Calculated properties

At the r²SCAN+U level, the barium lanthanum manganese oxide Ba2La2Mn4O11 in Cmmm, No. 65 shows an E(VB) − E(VB−1) in the spin channel of the valence-band maximum of 0.00 eV.
According to r2SCAN meta-GGA, Sc3LiAl2 in P4/mmm has a frequency of the lowest Γ-point optical mode (negative values denote imaginary frequencies) of 110.0 1/cm.
According to DFT (PBEsol), Cu2ZnSiS4 in Pmn21, No. 31 has an atomic volume of 18 Å³ per atom. As measured, it has a volume of 18.26 Å³/atom (296 K, diffraction).
According to r2SCAN meta-GGA, LiNbO3-type ZnGeO3 in R3c has an atomic volume of 10 Å³ per atom.
According to AM05, Cu2Si in P-62m has an atomic volume of 12 Å³ per atom.
At the rVV10 level, the hafnium zirconium tin selenide HfZrSnSe6 in P312, No. 149 shows a frequency of the lowest Γ-point optical mode (negative values denote imaginary frequencies) of 35.01 1/cm.
According to r2SCAN meta-GGA, the nickel boride Ni5B3 in Amm2, No. 38 has an atomic volume of 9 Å³ per atom.
According to anisotropic Eliashberg theory in r²SCAN, intermetallic CaIrSn in Pnma, No. 62 has a superconducting transition temperature from anisotropic Eliashberg theory with the r2SCAN functional of 0.2 K.
At the HSE06 hybrid DFT level, the calcium bismuth cobalt oxide CaBiCoO5 in P21/c, No. 14 shows a theoretical min. direct gap of 2.59 eV and a theoretical band gap with SOC of 2.55 eV.
According to r2SCAN meta-GGA, KPrO2 in R-3m (at 600 K) has a cubic anharmonic force as a percentage of the harmonic force at classical thermal displacements of 28, a 100 × τ_4ph⁻¹/τ_total⁻¹ for heat-carrying modes of 18 and a percentage of lattice thermal conductivity from wave-like tunnelling of 10.
At the r2SCAN meta-GGA level, intermetallic Nb2MoSn in P42/mmc, No. 131 shows an average Bader volume per Nb atom of 16.3 Å3, an average Bader volume per Mo atom of 18.2 Å3 and an average Bader volume per Sn atom of 20.5 Å3.
According to r2SCAN meta-GGA, intermetallic Ti2NbMo3 in Cmmm, No. 65 has a plasma frequency of 5.94 eV, a v_F,rms of 3.93 ×10⁵ m/s, an interconnect figure of merit ρλ of 6.16 ×10⁻¹⁶ Ω m², a minimum plasma energy ħω_p of 5.39 eV, a maximum plasma energy ħω_p of 6.86 eV and a ρ × λ (best axis) of 4.71 ×10⁻¹⁶ Ω m².
At the HSE06 hybrid DFT level, NiAs-type MgS (wavelength: 193) shows a real part of the complex refractive index at 193 nm from HSE06 bands of 3.82 and a Δn at 193 nm (HSE06 bands) of 0.106.
According to r2SCAN meta-GGA, the iron palladium antimonide Fe3PdSb8 in P2/m, No. 10 has an atomic volume of 21 Å³ per atom.
At the r²SCAN with HSE06 band edges level, a Sr3Pt/a-Al2O3 stack (remark: a learned potential made the glass; doubtful) shows a barrier height Φ_Bp of 5.22 eV.
According to r²SCAN+rVV10 with HSE06 band edges, a Tb dopant on a Ge site in Ge3SeS2 in P21/m, No. 11 (Wyckoff position 2e (0.12, 0.25, 0.15), at the chemical potential limit most favorable to the defect) has a defect formation energy at the valence band maximum (q = +1) of 0.69 eV and a defect formation energy at the valence band maximum (q = -1) of 2.21 eV.